Au3Pt2La in No. 44 was studied in DFT-r2SCAN, where its ε1 at 633 nm equals 1.9 and its imaginary part of the dielectric function at 633 nm equals 24.
Nb3Sb2Te5 in No. 217 was studied in DFT-r2SCAN, where its ρ equals 7.96 g/cm3, its energy relative to the most stable decomposition products equals 6 meV atom⁻¹ and its cohesion energy equals 4.04 eV per atom.
Within LAK, YNaTe4O10 in No. 133 is found to have a unit-cell edge length a of 9.000 Å and a lattice parameter c of 13.649 Å. As measured, it has a = 8.934, c = 13.485 Å (298 K, diffraction).
SnHfO4 in No. 65 was studied in DFT-PBEsol, where its min. optical phonon freq. at Γ (imag. as negative) equals 116.2 cm^-1, its lattice thermal conductivity at 300 K, averaged over x, y and z equals 28.33 W/m·K and its average κL at 300 K (isotopically pure) equals 28.80 W/m·K.
FeThAsN in No. 129 (at a temperature of 300 K) was studied in DFT-r2SCAN, where its lattice component of thermal conductivity (κl) equals 14 W/m·K, its isotope-pure lattice thermal conductivity (LTC) equals 14 W/m·K, its lattice contribution to the thermal conductivity with 100 nm grains equals 8.6 W/m·K, its lattice thermal diffusivity αL equals 7.2 mm²/s, its CV/V equals 2.01 MJ/(m³ K) and its Cv-weighted anharmonic phonon linewidth as % of frequency equals 0.84.
Within DFT-r2SCAN, WBaTeO5F2 in No. 14 is found to have an electron density-of-states effective mass of 5.2 m₀, a 300 K effective density of conduction-band states NC of 3e+20 cm⁻³, a ΔE to next CB of 0.00 eV, an effective mass of a hole (m*h) of 2.5 m₀, a valence band DOS mass of 2.9 m₀ and an effective density of states in the valence band at 300 K of 1.2e+20 cm⁻³.
Within DFT-r2SCAN, BaZn2P2O8 in No. 14 is found to have a Fröhlich polaron constant α of conduction electrons of 3.12, a binding energy of the electron polaron of 150 meV, an electron polaron effective mass of 0.96 m₀, an αh of 24.1 and a mean longitudinal optical phonon energy of 46 meV.
Within B3PW91, GaCdSbTe in No. 160 ((0001) biaxial strain, ε = +1.5%) is found to have a calculated E_gap of 0.62 eV.
the Zn2ZrY(110) surface in No. 225 (9.6 Å thick layer) was studied in DFT-PBEsol, where its electronic DOS in a window of about ±0.2 eV centered on the Fermi energy equals 1.042 states/eV per atom.
Within DD-RSH-CAM, interstitial Li in WO(P2O7) in C2/m (remark: further charges may be stable) is found to have a donor level (+1/0) above Ev of 3.77 eV and a donor level (+1/0) below Ec of 1.62 eV.
Within DFT-r2SCAN, Nb2Mg3O8 in No. 12 is found to have a 11 component of the elastic stiffness tensor in Voigt notation of 230 GPa, a 12 component of the elastic stiffness tensor in Voigt notation of 92.5 GPa, a 13 component of the elastic stiffness tensor in Voigt notation of 92.1 GPa, a 22 component of the elastic stiffness tensor in Voigt notation of 204 GPa, a 23 component of the elastic stiffness tensor in Voigt notation of 55.6 GPa and a 33 component of the elastic stiffness tensor in Voigt notation of 169 GPa.
Within r2SCAN+rVV10, Bi3Pd3Sr in No. 176 is found to have a hyperbolic bandwidth of 0.00 eV and an average interband ε₂ between 800 and 2500 nm of 37.